First-principles data

## barium tellurite [No. 161]
DFT (r2SCAN) results
V/N: 17.8 Å3/atom
lab value: BaTeO3 (P21/m): volume 18.76 Å³/atom (diffraction)

## AuTa [No. 129]
DFT (PBE) results
D_calc: 17.55 g cm⁻³
cohesive energy: 5.66 eV per atom
DOS(E_F): 1.22 per eV per atom

## Al2IrPt [No. 123]
PET-OMat-S (machine-learned potential) results
V/N: 14.3 Å3/atom

## Ag2In3 [No. 164]
DFT (PBEsol) results
theoretical electronic band gap: 0.00 eV

## F3Rb [No. 58]
r2SCAN+rVV10 results
energy relative to the most stable decomposition products: 29 meV/atom

## Ga-doped SiGe (39% Ge, [Ga] = 10^19.84 cm⁻³) grown at 880 °C
VASP (PBEsol with hybrid band edges) results
base-10 logarithm of the hole concentration per cm³: 19.84
log10 of the compensating charge density in e/cm³: 14.52
chemical-potential supersaturation: -0.103 eV

## Ca2H2S3 [No. 164]
DFT (PBEsol) results
net magnetization: 0.00 μB per atom

## cadmium iodate [No. 41]
a hybrid's calculation of manganese's light (HSE06 ΔSCF on r2SCAN+U's structure, scaled to measurement) results
Mn²⁺ photoluminescence (PL) energy: 2.02 eV

## CaNi3Sn2 [No. 189]
DFT (r2SCAN) results
theoretical electronic band gap: 0.00 eV

## B2GaTi3 [No. 47]
DFT (PBE) results
E_form: -0.69 eV per atom

## LiCu3O2 [Ibam]
DFT (r2SCAN) results
E_form: -0.91 eV per atom

## Pb2Pd [No. 140]
DFT (r2SCAN) results
compression modulus: 74 GPa

## chalcopyrite cadmium germanium phosphide
HSEsol results
V/N: 21.9 Å3/atom
lab value: volume 22.15 Å³/atom (diffraction)

## magnesium germanium nitride [No. 166]
PET-OMat-S (machine-learned potential) results
minimum optical phonon frequency ω_min at the Γ point (imaginary modes negative): 204.1 cm^-1

## PaS [No. 225]
DFT (PBEsol) results
E_form: -1.70 eV per atom

## BaO [P63/mmc]
hybrid DFT (HSE06) results
theoretical direct band gap: 3.49 eV
lab value: BaO (NaCl type, Fm-3m): smallest direct gap 3.98 eV (single crystal, 2 K, direct gap at X point)

## Cs3NiO6 [No. 2]
r2SCAN+U results
V/N: 22.9 Å3/atom

## ordered NbZr0.5Ti0.5N2 [No. 99], cell parameters taken from Hf2ZrTiN4
DFT (r2SCAN) results
DOS within ~0.2 eV of E_F: 0.434 states/eV per atom

## Mn4P2U [No. 136]
DFT (r2SCAN) results
largest local moment: 3.19 μB
net magnetization: 0.00 T
magnitude of the spin polarisation of the Fermi-level density of states: 0.0 %
energy change from FM to the most stable non-FM ordering: -189 meV per magnetic atom

## As7Cu3Ge4 [No. 146]
DFT (r2SCAN) results
V/N: 21.5 Å3/atom

## GaGeRu2 [No. 123]
DFT (r2SCAN) results
E_form: -0.29 eV per atom

## Mo3N4Ru [No. 187]
DFT (r2SCAN) results
DOS within ~0.2 eV of E_F: 0.518 states/eV per atom

## NNbTa [No. 129]
WC results
DOS within ~0.2 eV of E_F: 0.545 states/eV per atom

## lanthanum hexaboride [No. 221]
DFT (PBE) results
E_form: -0.56 eV per atom
lab value: formation enthalpy -400.4 kJ/mol, or -0.5928 eV/atom (298 K, solution calorimetry in Pt)

## CuAlTe2 [I-42d]
DFT-LDA results
V/N: 26.1 Å3/atom

## CsScPt4P2 [P4/mmm]
r2SCAN+rVV10 results
D_calc: 9.89 g cm⁻³
cohesive energy: 5.37 eV per atom
DOS(E_F): 0.404 per eV per atom

## Ni2Sb2TiZn [No. 122]
DFT (PBE) results
V/N: 17.6 Å3/atom

## GaLiMgRu [No. 216]
DFT (PBEsol) results
intrinsic resistivity at 300 K: 9.2 μΩ·cm

## ordered TiNBr0.5Cl0.5 [No. 59], gap: HSE06, wavelength: 589, thickness: 500
r2SCAN+D3 with independent particles and HSE06's gap, at 589 nm results
index of refraction n for 589 nm light: 2.78
optical birefringence at 589 nm: 0.668

## O5PbSr4 [No. 12]
hybrid DFT (HSE06) results
theoretical direct band gap: 3.90 eV

## CFe6Zn2 [No. 123]
DFT (r2SCAN) results
D_calc: 7.69 g cm⁻³
energy relative to the most stable decomposition products: 86 meV/atom
cohesive energy: 4.21 eV per atom
DOS(E_F): 0.59 per eV per atom

## ScInAl2N4 [P4mm]
DFT (PBEsol) results
D_calc: 5.447 g cm⁻³
average nearest-neighbour interatomic distance: 2.016 Å
lattice constant a: 3.095 Å
unit-cell edge length c: 8.584 Å
average distance from the In site to its 6 nearest neighbors: 2.234 Å